RbAg2AsS4 in I222, no. 23 by r2SCAN+rVV10 → mean net atomic charge of Rb from Bader analysis 0.81 e, mean net atomic charge of Ag from Bader analysis 0.42 e, mean net atomic charge of As from Bader analysis 1.19 e, mean net atomic charge of S from Bader analysis -0.71 e
PrB4 (praseodymium tetraboride) in P4/mbm, no. 127 by r²SCAN → ρλ along the worst axis 49.0 ×10⁻¹⁶ Ω m²
TlLuBeS3 in Cmcm, no. 63 by r²SCAN → closest Be–S contact distance 2.09 Å, closest Lu–S contact distance 2.65 Å, closest Tl–S contact distance 3.23 Å
NaLiHgSe2 in C2/m, no. 12 by r2SCAN+rVV10 → me* 0.16 m0
Cs2MnFeC6N6 in Fm-3m, no. 225 by PBEsol+SOC → net magnetization 0.31 μB per atom
LaYZn2As2O2 in P4mm by r²SCAN → average atomic basin volume of lanthanum from Bader analysis 19.4 Å^3, average atomic basin volume of yttrium from Bader analysis 14.3 Å^3, average atomic basin volume of zinc from Bader analysis 14.0 Å^3, average atomic basin volume of arsenic from Bader analysis 28.4 Å^3, average atomic basin volume of oxygen from Bader analysis 13.3 Å^3
Ag2As2O7 in C2/m, no. 12 by r²SCAN → mean net atomic charge of Ag from Bader analysis 1.13 e, mean net atomic charge of As from Bader analysis 2.85 e, mean net atomic charge of O from Bader analysis -1.14 e
Hf4N in Pm-3m, no. 221, uniaxial [001] strain of -0.75% by PET-OMat-S (machine-learned potential) → mean atomic volume 18.2 Å³/atom
Tl2U2S5 in Cmce by r2SCAN+rVV10 → mean atomic volume 24.9 Å³/atom
Sr2SiO3Cl2 in I4/m, no. 87 by HSE06 → computed smallest direct gap 6.69 eV, computed Eg^SOC 6.69 eV
Ga in place of Si at the interface of NiSi(100) on Si(111), 1.3×10¹⁴ per cm² by r²SCAN (remark: an idealized interface; this method failed its lab check) → n-type Schottky barrier height 0.36 eV, ΦBp 0.41 eV
Y4C3 in I-43d, no. 220, 600 K by r²SCAN → frequency at 50% cumulative lattice thermal conductivity 104 cm^-1, frequency at 90% cumulative lattice thermal conductivity 226 cm^-1
tetragonal ZrH2 (101) deposited on L10 NbIr (101) by r2SCAN+rVV10 → W_sep 3.17 J m-2, shortest distance across the interface 2.01 Å, contact potential -0.60 eV
Ni4VO4(PO4)F2 in P21, no. 4 by r2SCAN+U → computed electronic band gap 3.05 eV
CaZn2Si in R-3m by HSE06 → computed electronic band gap 0.00 eV
BaZrTe3 in Pnma by HSE06 → computed electronic band gap 0.29 eV
SrRuPF in P4/nmm, no. 129, (100) slab, 4.0-Å-thick slab by r2SCAN+SOC → computed smallest direct gap 0.230 eV
K3PoF in Pm-3m, no. 221 by r2SCAN+rVV10 → closest K–F contact distance 2.64 Å, closest K–Po contact distance 3.73 Å
C4H6N2O3 in P212121, no. 19 by r2SCAN+rVV10 → mean atomic volume 8.8 Å³/atom; vs lab value: volume = 9.56 Å³/atom (293 K, diffraction)
TiPdNiSn in F-43m, no. 216 by r²SCAN → lowest Γ-point phonon frequency excluding acoustic modes (imaginary reported as negative) 88.92 cm^-1
Co2ZnGa in I4/mmm by r²SCAN → net magnetization 0.00 μB per atom
MnOF in P41212 by r2SCAN+U → EFG Vzz (Mn) 0.69 ×10²¹ V/m², EFG asymmetry parameter η at the Mn site 0.31, magnitude of the Mn quadrupole coupling constant 5.50 MHz, highest-frequency Mn NQR line 1.62 MHz, EFG Vzz (O) -11.3 ×10²¹ V/m², EFG asymmetry parameter η at the O site 0.12
GeO2 in Pnma, (100) surface, 9.7 Å film by PBEsol → surface IP 7.02 eV
CaInAlS4 in Cmcm, at 300 K by r²SCAN → lattice contribution to the thermal conductivity along a within one grain of size 100 nm 3.3 W m⁻¹ K⁻¹, b-axis κph within one 100 nm crystallite 2.1 W m⁻¹ K⁻¹, grain-interior phonon thermal conductivity parallel to c at 100 nm grain size 4.7 W m⁻¹ K⁻¹